With PET-OMAD-S (machine-learned potential), we obtain for HfTiN2O [I4mm] (-1.6% biaxial strain in the (110) plane) a volume per atom of 15.1 Å^3/atom. Calculations on BaCaS2 [#166] (+0.8% biaxial strain in the (0001) plane) with HSE06 yield a volume per atom of 28.0 Å^3/atom. Experiment gives unstrained SiC (24-layer polytype, R3m) a volume of 10.37 Å³/atom (diffraction). Calculations on silicon carbide [#115] (-0.5% biaxial strain in the (001) plane) with MEAM (force field) yield a volume per atom of 10.3 Å^3/atom. Calculations on YNi3Si2 [P6/mmm] with PET-OMat-S (machine-learned potential) yield a volume per atom of 13.9 Å^3/atom.